## Mg3HgS4 (P-43m), -2.25% uniaxial strain along [001]
HSE06 results
calculated minimum direct energy gap: 2.831 eV

## rhombohedral B2 Ca1 In2 O7 (R32, rhombohedral), 2 GPa
HSE06 results
calculated minimum direct energy gap: 4.424 eV

## trigonal B2 Ga1 P2 Sb1 (P3m1, trigonal)
BEEF-vdW results
calculated minimum direct energy gap: 0.313 eV

## trigonal Hg1 Mg1 Se3 Zn1 (P3m1, trigonal)
HSE06 results
calculated minimum direct energy gap: 1.198 eV

## KScIn2Br6 (R3)
GW (G0W0 from PBEsol) results
calculated minimum direct energy gap: 4.439 eV

## CsSbCl6 (R-3), -2.4% biaxial strain in the (0001) plane
mBEEF results
calculated minimum direct energy gap: 2.628 eV

## monoclinic La1 Li2 S1 Sb1 Te3 (Pm, monoclinic)
rVV10 results
calculated minimum direct energy gap: 1.320 eV

## monoclinic Ag1 Al2 I1 S3 (Cm, monoclinic)
vdW-DF-C09 results
calculated minimum direct energy gap: 1.849 eV

## tetragonal K2 N4 Ti1 W1 (I-4, tetragonal)
r2SCAN results
calculated minimum direct energy gap: 2.419 eV

## hexagonal Au1 Cu1 In2 O4 (P-6m2, hexagonal), 4 GPa
HSE06 results
calculated minimum direct energy gap: 2.689 eV

## rhombohedral Cs1 Se2 Y1 (R3m, rhombohedral), lattice fixed to that of CsScSe2
PBEsol results
calculated minimum direct energy gap: 2.038 eV

## rhombohedral Al5 Ga1 In1 P7 (R3m, rhombohedral)
HSE06 results
calculated minimum direct energy gap: 2.377 eV
shear modulus (VRH average): 48.84 GPa
isotropic Young's modulus in the Voigt–Reuss–Hill (VRH) scheme: 123.3 GPa
c11: 160.2 GPa
c12: 53.96 GPa
c13: 44.64 GPa

## chalcopyrite cadmium tin arsenide (I-42d, tetragonal), (100) biaxial strain, ε = -1%
HISS results
calculated minimum direct energy gap: 0.661 eV
E_strain: 1.494 meV/atom
⟨σ∥⟩ (tension positive): -0.854 GPa
lab value: unstrained CdSnAs2 (I-42d): band gap = 0.26 eV

## LaYAl2O6 (Imm2), -0.8% uniaxial strain along [100]
PBEsol results
calculated minimum direct energy gap: 4.105 eV

## hexagonal C1 Cs1 F1 O3 Sr1 (P-6m2, hexagonal), (11-20)-plane biaxial strain: +1.5%, cell clamped out of plane
HSE06 results
calculated minimum direct energy gap: 5.951 eV

## rhombohedral ordered Mg0.2Cd0.4Hg0.4Te (R3m, rhombohedral)
HSE06 results
calculated minimum direct energy gap: 0.826 eV

## monoclinic Ac1 In1 Se2 (P2_1/m, monoclinic), lattice fixed to that of AcInTe2
r2SCANh results
calculated minimum direct energy gap: 2.254 eV

## triclinic Mg5 S2 Se2 Te2 Zn1 (P1, triclinic)
r2SCAN+D4+SOC results
calculated minimum direct energy gap: 2.318 eV

## tetragonal O1 S1 Zn2 (I-42d, tetragonal)
HSE06 results
calculated minimum direct energy gap: 2.560 eV

## BaRhO6I (P312)
PBEsol results
remark: doubtful: two programs disagree under PBEsol
calculated minimum direct energy gap: 1.135 eV

## rhombohedral Ba2 Bi1 Br1 (R-3m, rhombohedral)
evGW0@r2SCAN results
calculated minimum direct energy gap: 1.906 eV

## rhombohedral ordered Ge0.3Si0.7 (R3m, rhombohedral), (0001) biaxial strain, ε = +0.75%
HSE06 results
calculated minimum direct energy gap: 1.655 eV
E_strain: 1.586 meV/atom
⟨σ∥⟩ (tension positive): 1.603 GPa

## cubic Mg6 O8 Zr1 (Fm-3m, cubic)
r2SCAN results
calculated minimum direct energy gap: 5.392 eV

## tetragonal bismuth oxide bromide (P4/nmm, tetragonal)
HSE06+D3 results
calculated minimum direct energy gap: 3.513 eV
median optical excitation energy: 6.787 eV
lab value: smallest direct gap = 3.0 eV (293 K, optical absorption)